Formula; Symmetry; Case; Theory; Volume [Å³ per atom]; observed
Ga2Ta4C; No. 12; -; r2SCAN; 15.7; -
PbHgTe2; No. 123; -; SCAN+rVV10; 30.5; -
Ti2WPt3; P3m1; at 6 GPa; MACE-MPA-0 (machine-learned potential); 15.4; -
CuMnRuO6; P-31c; -; r2SCAN+U; 9.9; -
SrSi2; No. 191; -; r2SCAN; 22.8; SrSi2 (P4132): volume 23.26 Å³/atom (diffraction)
2H-NbS2; -; uniaxial strain ε = +1.5% along [1-100]; LDA; 17.8; -
Cr0.25Zr0.75N; No. 225; random-alloy phase; r2SCAN; 11.5; -
GaKSi; No. 194; -; HSE06; 27.4; -
Ni3Sr4O9; No. 150; -; r2SCAN; 12.5; -
Nd3CdO; Pm-3m; -; r2SCAN; 24.5; -
InAu5F8; No. 12; -; HSE06; 20.1; -
rocksalt SnS; -; pressurized to 3 GPa; LDA; 22.0; SnS (Fm-3m) at ambient pressure: volume 24.39 Å³/atom (diffraction)
CuPdIrTi; No. 216; -; rMS-RPBEl; 13.9; -
Ir2CeSi; No. 141; -; r2SCAN; 18.4; volume 18.33 Å³/atom (293 K, diffraction)
SnPtO4; No. 109; -; r2SCAN; 11.5; -
Ta15Ti; No. 221; -; HSE06; 18.0; -
CuRbO2; No. 63; -; LDA; 18.1; volume 19.50 Å³/atom (diffraction)
BiSbF8; No. 11; -; r2SCAN+rVV10; 14.3; -
K2Co3(SO4)3(OH)2·2H2O; No. 36; -; r2SCAN+U; 11.0; volume 10.96 Å³/atom (173 K, diffraction)
Pd8Fe2Cr; No. 12; -; r2SCAN; 14.5; -
InAuCd2Te4; No. 31; -; r2SCAN+rVV10; 33.7; -
Bi3AsS6; No. 11; -; HSE06+D3; 24.2; -
MgCdTe2; Pmn21; -; r2SCAN; 34.5; -
Zn2Mg10Sr; No. 69; -; r2SCAN; 22.8; -